Calculated properties

At the PBE0 level, the (Y$_{Hf}$ + Mg$_{Hf}$) complex in monoclinic HfO$_{2}$ (remark: the host may rearrange around Mg_Hf–Y_Hf(+2); the host may rearrange around Mg_Hf–Y_Hf(+1)) shows a trap level E$_{t}$ − E$_{v}$ (2+/+) of 0.52 eV.
At the DFT (r2SCAN) level, P$_{4}$Th$_{3}$ [I$\bar{4}$3d] shows a vibrational Helmholtz energy A$_{vib}$ at 50 K of 33 meV per atom, a vibrational Helmholtz energy A$_{vib}$ at 100 K of 29 meV per atom, a vibrational Helmholtz energy A$_{vib}$ at 200 K of 11 meV per atom, a vibrational Helmholtz energy A$_{vib}$ at 298 K of -18 meV per atom, a vibrational Helmholtz energy A$_{vib}$ at 600 K of -149 meV per atom and a vibrational Helmholtz energy A$_{vib}$ at 1000 K of -382 meV per atom.
At the r2SCAN+rVV10 level, Al$_{2}$GaSb$_{3}$ [Cc] shows a proportion of the equilibrium particle surface occupied by the dominant facet type of 26 %.
According to DFT (r2SCAN), AgPt$_{5}$Sc$_{4}$ [P4/mmm] has a Sc 3d PDOS at E$_{F}$ (states/eV/Sc atom) of 0.39, a Pt 5d PDOS at E$_{F}$ (states/eV/Pt atom) of 0.15 and an Ag 4d PDOS at E$_{F}$ (states/eV/Ag atom) of 0.021.
At the r2SCAN+U level, O$_{8}$PuRbS$_{2}$ [P2/c] shows a net magnetic moment μ of 0.00 μ_B/atom.
At the DFT (r2SCAN) level, Au$_{2}$CeNaP$_{2}$ [P$\bar{3}$m1] shows a Na-site V$_{zz}$ of -0.19 ×10²¹ V/m², a (V$_{xx}$ − V$_{yy}$)/V$_{zz}$ at the Na site of 0.00, a size of the Na NMR quadrupolar coupling C$_{Q}$ of 0.484 MHz, a frequency of the uppermost Na NQR line of 0.242 MHz, a P-site V$_{zz}$ of -4.69 ×10²¹ V/m² and a (V$_{xx}$ − V$_{yy}$)/V$_{zz}$ at the P site of 0.00.
According to a hydrogen-like model (on r2SCAN's band mass), the point defect F$_{O}$ in AsBHg$_{3}$O$_{7}$ [Pna2$_{1}$] (remark: a hydrogen-like estimate) has a min(E$_{T}$ − E$_{V}$, E$_{C}$ − E$_{T}$) for the deepest defect level in HSE06 of 0.02 eV and a dopant donor level below the CBM (HSE06) of 0.02 eV.
At the rVV10 level, CaPbCl2I2 [P-1] (remark: without LO-TO splitting) shows a maximum zone-center phonon frequency (no LO-TO splitting) of 227 cm^-1.
According to r2SCAN+rVV10, NpS$_{4}$Zr [C2/m] has an in-plane electron mass of 2.0 m_0, an electron density-of-states effective mass of 2.3 m_0, a CB effective density of states at room temperature of 9e+19 cm⁻³, an energy of the next same-spin conduction band above the lowest conduction band of 0.02 eV, a hole effective mass of 4.4 m_0 and an in-plane hole effective mass of 3.5 m_0.
According to DD-r2SCANH, Br$_{2}$Cl$_{3}$IRb$_{2}$S [Fmm2] has a calculated smallest direct gap of 3.133 eV.
At the DFT (r2SCAN) level, In$_{2}$Zn$_{4}$Zr$_{3}$ [C2/m] shows an In-site V$_{zz}$ of 8.40 ×10²¹ V/m², a (V$_{xx}$ − V$_{yy}$)/V$_{zz}$ at the In site of 0.07, a size of the In NMR quadrupolar coupling C$_{Q}$ of 157 MHz and a frequency of the uppermost In NQR line of 26.1 MHz.
At the r2SCAN+rVV10 with HSE06 band edges level, Ca on Mg's site in CaMg2Bi2 [P-3m1] (in the growth that favours it most) shows a formation energy (E$_{F}$ = E$_{g}$/2) of 0.43 eV.
At the DFT (r2SCAN) level, Pd3Te2 [Cmcm] shows a worst-axis resistivity scaling figure of merit ρ$_{0}$ × λ of 21.4 ×10⁻¹⁶ Ω m².
According to r2SCAN+rVV10, Ce$_{3}$K$_{4}$MnSe$_{8}$ [R$\bar{3}$m] has a Ce 5d PDOS at E$_{F}$ (states/eV/Ce atom) of 0.007, a Ce 4f PDOS at E$_{F}$ (states/eV/Ce atom) of 4.74, a Mn 3d PDOS at E$_{F}$ (states/eV/Mn atom) of 0.003 and a Se 4p PDOS at E$_{F}$ (states/eV/Se atom) of 0.004.
According to r2SCAN+rVV10 shifted to the HSE06 gap, RbNa2BS3 [Pmmn] has a refractive index at 589 nm for light polarized along a of 1.99, a n$_{b}$(589 nm) of 1.78 and a n (E ∥ c, λ = 589 nm) of 2.01.
At the DFT (r2SCAN) level, CoCuHfIn [F$\bar{4}$3m] shows an unscreened Drude plasma energy of 2.27 eV, a first (lowest) plasmon energy of 14.01 eV, a solar absorptance α$_{s}$ (opaque) of 46 %, a visible light transmittance of a 10 nm film of 32 % and an avg. Im ε$_{inter}$ for λ from 800 to 2500 nm of 40.
According to HSE06+D3, C$_{14}$H$_{12}$Cl$_{6}$Si$_{2}$ [P$\bar{1}$] (P = 1 GPa) has a volume of 12.6 A^3/atom. In the lab, C14H12Cl6Si2 (P-1) at ambient pressure shows a volume of 13.78 Å³/atom (293 K, diffraction).
According to r2SCAN+rVV10, CuGaSeTe [I2$_{1}$2$_{1}$2$_{1}$] has a D$_{calc}$ of 5.84 g/cc, a signed distance to the hull of all other phases (positive above) of 24 meV per atom and a cohesive energy of 3.51 eV per atom.
At the r2SCAN+rVV10 level, BaCs$_{2}$Se$_{4}$U [P2/m] shows a distance between the nearest uranium and selenium atoms of 2.80 Å, a distance between the nearest barium and selenium atoms of 3.21 Å and a distance between the nearest cesium and selenium atoms of 3.52 Å.
According to DFT (r2SCAN), Al$_{2}$FeRh [I4/mmm] has a D$_{calc}$ of 6.82 g/cc, a signed distance to the hull of all other phases (positive above) of 30 meV per atom, a cohesive energy of 5.00 eV per atom and a Fermi-level density of states of 0.22 per eV per atom.
At the PBEsol on HSE06 bands + SOC level, BeO [P4$_{2}$/mnm] ((110)-plane biaxial strain: -2%) shows a directionally averaged electron mobility at room temperature of 435.8 cm²/(V s), a 300 K electron mobility averaged within the strain plane of 446.8 cm²/(V s) and an electron mobility μ$_{⊥}$ (perpendicular to the strained plane, T = 300 K) of 413.7 cm²/(V s).
At the r2SCAN + SOC level, valence-band holes in CsF$_{4}$IO [Pnma] (remark: The holes are so heavy that they may hop rather than move in bands, which the calculation assumes) shows a Seebeck coefficient α for a doping density of 1e+18/cm³ at 600 K of 856 uV/K, a Seebeck coefficient α for a doping density of 1e+19/cm³ at 600 K of 658 uV/K, a Seebeck coefficient α for a doping density of 1e+20/cm³ at 600 K of 460 uV/K and a Seebeck coefficient α for a doping density of 1e+21/cm³ at 600 K of 262 uV/K.
According to DFT (r2SCAN), HfNiPtSc [F$\bar{4}$3m] has a distance between the nearest hafnium and nickel atoms of 2.80 Å, a distance between the nearest scandium and nickel atoms of 2.80 Å and a distance between the nearest scandium and platinum atoms of 2.80 Å.
At the DFT (r2SCAN) level, the (001) surface of BeSnAsP [Cc] (ending in half a plane of AsP over BeSn) shows a mean surface energy γ of 0.99 J m-2, a lowest empty surface level below the bottom of the conduction band of 0.48 eV and an average tensile surface stress (τ$_{11}$ + τ$_{22}$)/2 of 1.0 N/m.